DFT results

| Formula | Symmetry | System | Method | Remark | Result | experiment |
|---|---|---|---|---|---|---|
| monoclinic Mg2Mo3O8 | #12 | - | PBEsol | - | polycrystalline shear modulus in the Voigt-Reuss-Hill approximation 60.57 GPa; Young's modulus (Voigt–Reuss–Hill average) 162.1 GPa; polycrystalline Poisson's ratio ν (Hill average) 0.338; polycrystalline longitudinal elastic wave velocity v_l 6.709 km/s; transverse elastic wave velocity in the polycrystal 3.321 km/s; Debye characteristic temperature from elastic data 502.0 K | - |
| P-3m1 SrZn2As2(0001) on R-3m RbErS2(0001) | - | - | r2SCAN+rVV10 with HSE06 band edges | 4f levels left out | band offset VBM(SrZn2As2) − VBM(RbErS2) -0.78 eV; band offset CBM(SrZn2As2) − CBM(RbErS2) -2.86 eV | - |
| orthorhombic ScTi3N4 | #65 | - | r²SCAN | - | 3d orbital population per Sc atom (occupied states) 1.6; band center ε_3d − E_F of occupied Sc states -4.44 eV; 3d orbital population per Ti atom (occupied states) 2.4; band center ε_3d − E_F of occupied Ti states -3.99 eV; 2p orbital population per N atom (occupied states) 4.2; band center ε_2p − E_F of occupied N states -5.14 eV | - |
| rhombohedral Cd4SSeTe2 | #160 | - | mBEEF | - | theoretical minimum direct energy gap 0.643 eV | - |
| Ba2Au3P | Pmm2 | - | r²SCAN | - | reflectance at a wavelength of 450 nm 42 %; reflectance at a wavelength of 550 nm 36 %; reflectance at a wavelength of 633 nm 34 %; reflectance at a wavelength of 650 nm 34 % | - |
| RbAs2Cl8 | C2/m | - | HSE06 | - | maximum absolute local magnetic moment on Cl (atomic-sphere integration) 0.25 μB | - |
| tetragonal YTiRh2 | #123 | - | HSE06 | - | frequency of the lowest Γ-point optical mode (negative values denote imaginary frequencies) 97.56 cm⁻¹ | - |
| tetragonal Zr2CrPt9 | #123 | - | r²SCAN | - | (ρλ)_max (worst transport axis) 22.7 ×10⁻¹⁶ Ω m²; charge-current spin polarization P_j -1 % | - |
| YGaAl2 | P4/mmm | - | r²SCAN | - | elastic constant C11 168 GPa; elastic constant C12 41.7 GPa; elastic constant C13 34.0 GPa; elastic constant C33 144 GPa; elastic constant C44 58.9 GPa; elastic constant C66 59.3 GPa | - |
| monoclinic Ag2In2GeO6 | #12 | - | r²SCAN | - | hole effective mass m_h* at 6° to the [10−1] axis 1.4 m_e; b-axis hole effective mass 1.5 m_e; hole effective mass m_h* at 2° to the [101] axis 4.5 m_e | - |
| Mo2Te3Se | P3m1 | electrons | HSE06 with spin–orbit coupling | - | maximum PF/τ at room temperature 15 ×10¹⁰ W/(m K² s); maximum PF/τ at 600 K 37 ×10¹⁰ W/(m K² s); maximum PF/τ at 900 K 51 ×10¹⁰ W/(m K² s) | - |
| orthorhombic BaPdBi2 | #63 | - | r²SCAN | - | E_form -0.76 eV/atom | - |
| orthorhombic Rb2CaPbBi2 | #72 | - | r2SCAN+rVV10 | - | V_zz at the Rb nucleus 1.01 ×10²¹ V/m²; EFG asymmetry parameter η at the Rb site 0.74; magnitude of the Rb quadrupole coupling constant 3.27 MHz; position of the highest-frequency peak in the rubidium NQR spectrum 1.78 MHz; V_zz at the Ca nucleus -1.05 ×10²¹ V/m²; EFG asymmetry parameter η at the Ca site 0.36 | - |
| LiSrAl3N4 | P-1 | - | PBE0 | - | theoretical band gap E_g 4.83 eV | optical gap 4.7 eV |
| CuCdO2 | P2/c | - | r2SCAN+U | - | volumetric mass density 7.41 g/cm³; energy above the lowest-energy combination of other phases 12 meV per atom; total DOS at the Fermi energy 0.03 per eV per atom | - |
| cubic ordered In0.75Al0.25As | #215 | indium self-interstitial (In_i), in the growth that favours it most | r2SCAN+rVV10 with HSE06 band edges | further charges may be stable | formation energy at the VBM for charge state +1 1.92 eV; formation energy at the VBM for charge state 0 2.95 eV | - |
| triclinic Ag2AsCl5 | #1 | - | HSE06 | - | theoretical band gap E_g 3.02 eV | - |
| triclinic Ca9In4N | #2 | neutral calcium vacancy (V_Ca) (11-fold site), 28-atom cell, from the pure elements | HSE06 | doubtful: it includes the strain energy of another functional's geometry | energy of formation 1.65 eV | - |
| cubic CsGeBr3 | Pm-3m | (221) surface, ending in GeBr2 over CsBr, from the bulk band edges | r2SCAN+rVV10 | - | surface ionization potential 4.65 eV | - |
| orthorhombic SrMg6In6 | #71 | - | r²SCAN | - | first-neighbor distance r(In–In) 2.94 Å; shortest Mg–In bond length 2.99 Å; shortest Sr–In bond length 3.45 Å | - |
| tetragonal Tl2CdSnSe4 | #121 | - | r2SCAN+rVV10 | - | average electron effective mass 0.51 m_e | - |
| phenakite (Be2SiO4) | - | - | r²SCAN | - | shear modulus 104 GPa; elastic modulus (E) 264 GPa; Poisson ratio (ν) 0.27; volumetric mass density 2.97 g/cm³; bulk modulus 191 GPa; elastic anisotropy (universal index) 0.19 | shear modulus 98.9 GPa (phenacite, single crystal, 298 K, isotropic average), density 3 g/cm³ (phenacite), bulk modulus 212.8 GPa (isotropic average of measured elastic constants) |
| rhombohedral Pr3Pt2 | #148 | - | r²SCAN | - | D(E_F) 0.91 per eV per atom | - |
| ilmenite-type LiNbO3 | R-3 | Nb vacancy | r2SCAN with HSE06 band edges | - | (+2/+3) charge transition level above the VBM 0.91 eV; (+2/+3) charge transition level below the CBM 4.59 eV | - |
| tetragonal Tl2SeBr6(100) slab | #87 | - | r²SCAN | - | γ_surf 0.09 J/m² | - |
| orthorhombic SrZn2AlGe | #44 | - | r²SCAN | - | ħω_p (intraband, unscreened) 4.65 eV; lowest principal unscreened plasma frequency 2.61 eV; energy of the lowest plasmon mode 13.21 eV; solar absorptance at zero transmittance 46 %; luminous transmittance T_lum for a 10 nm thin film 19 %; bandwidth of hyperbolic dispersion 0.53 eV | - |
| rhombohedral Cs2K2BeP2 | #166 | - | r2SCAN+rVV10 | - | atomic volume 35.9 Å3/atom | - |
| pyrostilpnite Ag3SbS3 | - | - | r2SCAN with spin–orbit coupling | - | Seebeck coefficient α at 900 K without doping -482 μV K⁻¹ | - |
| monoclinic C14H9BrO3S | #4 | - | r2SCAN+rVV10 | - | average electron effective mass 23.00 m_e | - |
| Na(C2H5O2N)(NO3) | Cc | holes | r2SCAN with spin–orbit coupling | - | S (300 K, doping 1e+18 cm⁻³) 686 μV K⁻¹; S (300 K, doping 1e+19 cm⁻³) 488 μV K⁻¹; S (300 K, doping 1e+20 cm⁻³) 289 μV K⁻¹; S (300 K, doping 1e+21 cm⁻³) 92 μV K⁻¹ | - |
| HfCoGa5 | P4/mmm | - | r²SCAN | - | B_0 122 GPa | - |
| monoclinic BaAu2SiSe2Te2 | #5 | - | HSE06 | - | Au-site bond length averaged over the 5 nearest neighbours 2.982 Å | - |